Calculated properties

1. DyPS4 in I41/acd, No. 142, (112)-oriented surface, top layer S, then half a plane of S and S, from the bulk band edges: r2SCAN meta-GGA (remark: 4f levels left out) surface IP 6.84 eV
2. BaSr$_{3}$O$_{4}$ (210) surface in Pm$\bar{3}$m, Sr$_{2}$O$_{2}$ termination above BaSrO$_{2}$, from the bulk band edges: r2SCAN meta-GGA surface IP 3.23 eV
3. BaPr$_{2}$MnS$_{5}$ (101) surface in I4/mcm, Pr termination above S, from the bulk band edges: r2SCAN meta-GGA (remark: 4f levels left out) surface IP 4.17 eV
4. Ba$_{2}$InRuO$_{6}$ (100) surface in Fm$\bar{3}$m, O termination above 2 Ba, from the bulk band edges: HSE06 hybrid DFT surface IP 4.30 eV
5. SnPt2Se6, Pb substituting for Sn in a sheet, 1 in 4: r2SCAN meta-GGA IP 6.09 eV
6. Ba$_{2}$Ti$_{2}$O$_{5}$ (211) surface in P4/mmm: r2SCAN meta-GGA surface IP 2.33 eV
7. LiSr$_{3}$SbO$_{6}$ (11$\bar{2}$0) surface in R$\bar{3}$c, 2 Sr termination above 2 O, from the bulk band edges: r2SCAN meta-GGA surface IP 3.90 eV
8. BaSrTeSe in R3m, (10-11) surface, ending in half a plane of Ba over Se, from the bulk band edges: r2SCAN+rVV10 surface IP 3.54 eV
9. orthorhombic SmCoO$_{3}$ (010) surface, a half layer of Co termination above O, from the bulk band edges: r2SCAN+U (remark: 4f levels left out) surface IP 6.35 eV
10. Ba2LaRuO6 in C2/m, No. 12, (001)-oriented surface, top layer half a plane of La, then O, from the bulk band edges: r2SCAN meta-GGA surface IP 2.50 eV
11. PrAsTe in Pnma, (101) surface: r2SCAN meta-GGA (remark: 4f levels left out) surface IP 4.20 eV
12. Ba$_{2}$V$_{2}$O$_{7}$ (010) surface in P$\bar{1}$, O termination above VO, from the bulk band edges: r2SCAN meta-GGA surface IP 7.15 eV
13. SrTiO3 in Imma, (101) surface, ending in Sr2O2 over O, from the bulk band edges: HSE06 hybrid DFT surface IP 4.45 eV [lab value: SrTiO3 (cubic perovskite, Pm-3m): surface ionisation energy 7.5 eV ((001) face, photoelectron spectroscopy)]
14. ErBi$_{2}$O$_{4}$Br (001) surface in P4/mmm, a half layer of Br termination above Bi, from the bulk band edges: HSE06 hybrid DFT (remark: 4f levels left out) surface IP 7.37 eV
15. MnHfO3 in R-3, (10-14) surface, ending in O over 2 O, from the bulk band edges: HSE06 hybrid DFT surface IP 6.71 eV
16. Li$_{5}$NbO$_{5}$ (110) surface in C2/m: r2SCAN meta-GGA surface IP 5.11 eV